Simulation summary

Within HSE06, triclinic C$_{14}$H$_{18}$Br$_2$At$_2$N$_2$ (space group P$\bar{1}$) is found to have a calculated band gap of 3.42 eV.

Within r²SCAN, Ir4Cu2B3 (space group Amm2) is found to have a calculated band gap of 0.00 eV.

hexagonal YAlCO (space group P6$_3$mc) was studied in GW (G0W0@r²SCAN), where its calculated band gap equals 2.53 eV.

Within HSE06, orthorhombic CsRbPb$_2$F$_6$ (space group Amm2) is found to have a calculated band gap of 4.61 eV.

tetragonal Ti$_8$AgAuGa$_6$ (space group I4/mmm) was studied in r²SCAN, where its calculated band gap equals 0.00 eV.

Within r²SCAN+rVV10, orthorhombic CsAg$_2$Cl$_3$ (space group Immm) is found to have a calculated band gap of 2.02 eV.

Within HISS+SOC, the (0001) surface of Ca3InN3 (space group P63/m) (7.5 Å film) is found to have a calculated band gap of 2.21 eV.

Within r²SCAN, TaWPd6 (space group Pmm2) is found to have a calculated band gap of 0.00 eV.

As measured, Zr2Co (I4/mcm) has a band gap of 0 eV (a metal, no gap). Within r²SCAN+SOC, tetragonal Zr$_2$Co (space group I4/mmm) is found to have a calculated band gap of 0.00 eV.

rhombohedral Zn$_5$S$_2$SeTe$_2$ (space group R3m) was studied in LDA (remark: doubtful: the gap is so narrow that the bands may be crossed or inverted), where its calculated band gap equals 0.14 eV.

alpha-UH₂O₄ ((100) in-plane biaxial strain of +1%) was studied in DSH, where its calculated band gap equals 6.04 eV.

Within HSE06, monoclinic Ta$_2$TeO$_8$ (space group C2/m) is found to have a calculated band gap of 4.42 eV.

Within r²SCAN, orthorhombic Na$_2$SrAl$_4$Si$_4$O$_{16}$ (space group Iba2) is found to have a calculated band gap of 5.49 eV.

Within HSE06, tetragonal Hf$_2$MnIr$_2$NiAl$_2$ (space group P$\bar{4}$m2) is found to have a calculated band gap of 0.00 eV.

Within HSE06, triclinic GdIn$_{15}$Ge$_8$Te$_{48}$ (space group P1) is found to have a calculated band gap of 0.73 eV.

the (100) tetragonal Mg$_2$Cd$_3$Se$_2$Te$_3$ surface (space group I$\bar{4}$m2) (8.9-Å-thick slab) was studied in WC, where its calculated band gap equals 1.73 eV.

trigonal CsAgMnCl$_6$ (space group P312) was studied in HSE06, where its calculated band gap equals 0.53 eV.

cubic Cr$_3$Sn (space group Pm$\bar{3}$n) (constrained to the Mo$_3$Sn lattice) was studied in r²SCAN, where its calculated band gap equals 0.00 eV.

C12H16CdN2S8 (space group C2/m) (+1.6% biaxial strain in the (010) plane) was studied in HSE06+D3(BJ), where its calculated band gap equals 2.39 eV.

La4CuZnRh2O12 (space group P-1) was studied in HSE06, where its calculated band gap equals 0.97 eV.

In the lab, BaO (rocksalt, Fm-3m) shows a band gap of 4.0 eV. Within r²SCAN, hexagonal BaO (barium oxide) (space group P6$_3$mc) is found to have a calculated band gap of 2.66 eV.

Within PBEsol+D3(BJ), monoclinic In$_4$Sb$_3$P (space group Cm) (constrained to the In$_4$As$_3$P lattice) is found to have a calculated band gap of 0.24 eV.

Within N12-SX, LiScHf2O6 (space group R3) (on the lattice of LiScPb2O6) is found to have a calculated band gap of 6.42 eV.

When unstrained CoPS (pyrite-type derivative, tetragonal) is measured, the band gap is 0.4 eV (298 K). orthorhombic CoPS (cobalt phosphosulfide) (space group Pmn2$_1$) (uniaxial strain ∥ [100]: +2%, transverse dimensions constant) was studied in HSE06, where its calculated band gap equals 1.29 eV.

Experiment gives Cu3VS4 (P-43m) a band gap of 1.3 eV (infrared absorption edge). sulvanite (Cu$_3$VS$_4$) was studied in PBE+U, where its calculated band gap equals 1.13 eV.

Na3Th2NpN6 (space group C2/m) was studied in r²SCAN, where its calculated band gap equals 0.82 eV.

monoclinic MnSb$_2$Se$_5$ (space group Cc) was studied in r²SCAN+rVV10, where its calculated band gap equals 0.00 eV.

Within r²SCAN, orthorhombic Re$_3$Tc$_5$OsGe (space group Pmn2$_1$) is found to have a calculated band gap of 0.00 eV.

Within optB86b-vdW, NbMoN2 (space group P-3m1) is found to have a calculated band gap of 0.00 eV.

Within DD-PBE0, rhombohedral CsYTlInI$_6$ (space group R3) is found to have a calculated band gap of 4.04 eV.

Within HSE06, KCrGeSe3 (space group P21/m) is found to have a calculated band gap of 1.05 eV.

In experiments on unstrained AgGaTe2 (I-42d), the band gap is 1.15 eV. Within evGW@r²SCAN, AgGaTe2 (space group I-42d) (-1.5% uniaxial strain along [110]) is found to have a calculated band gap of 1.33 eV.